Task: estimate the r²SCAN shifted to the HSE06 gap result for KHSi2O5 (space group Pnma).
Answer: optical absorption edge at 1 μm⁻¹ (direct transitions only) 7.31 eV, calculated absorption edge offset above Eg 0.36 eV, optical absorption edge at 10 μm⁻¹ (direct transitions only) 8.73 eV, direct optical absorption coefficient α at λ = 589 nm 0.00 per μm and limiting efficiency of a 0.5-micrometre-thick solar cell based on the direct absorption spectrum 0.0 %

Q: What does r²SCAN+rVV10 shifted to the HSE06 gap give for C14H6Ag2N2O10U (space group P-1)?
A: The refractive index n at 26° from [010] (λ = 589 nm) is 1.69, the refractive index (589 nm, 32° from c) is 1.94 and the n(589 nm) at 50° from the a axis is 2.02.

Q: What does DFT (r2SCAN) give for the (71-1) face of Ga4SiO8 (space group C2/m)?
A: The surface formation energy is 1.22 J m-2.

Q: What does DFT (r2SCAN) give for the (100) face of lanthanum fluorosulfide (space group P4/nmm) (LaSF-terminated, with LaSF beneath)?
A: The surface formation energy is 0.86 J m-2.

Task: estimate the r²SCAN+rVV10 result for HfZr2Se6 (space group P-31m).
Answer: effective hole mass parallel to the ab plane 1.5 mₑ and mh* along c 0.24 mₑ

Q: What does r²SCAN with HSE06 band edges give for a Tm vacancy in Ba2TmNbO6 (space group Fm-3m) (growth conditions giving the lowest defect formation energy)?
A: The defect formation energy at mid-gap is 0.94 eV.

Task: estimate the r²SCAN+U result for Mn2FeGaO6 (space group P1).
Answer: Fe-site Vzz 3.49 ×10²¹ V/m², Fe quadrupolar asymmetry parameter ηQ 0.79, Ga-site Vzz 3.98 ×10²¹ V/m², Ga quadrupolar asymmetry parameter ηQ 0.57, magnitude of e²qQ/h at the Ga site 16.4 MHz and max. NQR freq. (Ga) 8.66 MHz

Task: estimate the r²SCAN with HSE06 band edges result for a Ti vacancy in bismuth tetratitanate (space group C2/c) (Wyckoff position 8f (0.15, 0.26, 0.02), at the chemical potential limit most favorable to the defect) (remark: further charges may be stable).
Answer: defect formation energy at mid-gap 2.85 eV

Task: estimate the r²SCAN+U result for Fr2NpO3 (space group Cmc21).
Answer: μ0M 0.23 T

Task: estimate the DFT (r2SCAN) result for Ca5Zn4In (space group P4/mmm).
Answer: electron occupation of the 3d subshell per zinc atom 10, barycentre of the filled part of the Zn 3d band referenced to the Fermi energy -7.16 eV, electron occupation of the 5s subshell per indium atom 1.6, barycentre of the filled part of the In 5s band referenced to the Fermi energy -5.18 eV, electron occupation of the 5p subshell per indium atom 3.0 and barycentre of the filled part of the In 5p band referenced to the Fermi energy -1.49 eV

Q: What does r²SCAN+rVV10 give for C30H24Mo4N6Ni2O14 (space group P-1)?
A: The electron mass in a direction 5° away from the perpendicular to the b–c plane is 2.5 mₑ and the effective mass of electrons at an angle of 7° to the crystallographic b axis is 8.1 mₑ.

Task: estimate the DFT (r2SCAN) result for tetragonal yttrium oxychloride.
Answer: bulk modulus B 78 GPa

Task: estimate the hybrid DFT (HSE06) result for ferric oxide (space group Cmc21).
Answer: calculated bandgap energy 4.16 eV
When Fe2O3 (hematite (corundum type), R-3c) is measured, the band gap is 2.0 eV (literature experiment).

Task: estimate the r²SCAN+rVV10 result for Ta5Ga2As (space group Fmmm).
Answer: density 14.21 g/cc, signed distance to the hull of all other phases (positive above) 12 meV atom⁻¹, cohesive energy 6.71 eV atom⁻¹ and DOS at the Fermi level 0.56 per eV per atom

Task: estimate the hybrid DFT (HSE06) result for S-site N in Zn3Se2S (space group Cc).
Answer: (0/-1) level relative to the valence band maximum 0.09 eV and (0/-1) level's depth below the conduction band minimum 2.59 eV

Task: estimate the DFT (r2SCAN) result for 6H-silicon carbide (space group P63mc).
Answer: maximum longitudinal piezoelectric modulus e 0.05 C m⁻², largest longitudinal piezoelectric charge coefficient 0.1 pC/N, largest shear piezoelectric modulus d 0.1 pC/N, magnitude of the hydrostatic piezoelectric coefficient dh 0.0 pC/N, maximum longitudinal piezoelectric voltage coefficient g33* 0.9 mV m/N and (k_t²)_max 0.0 %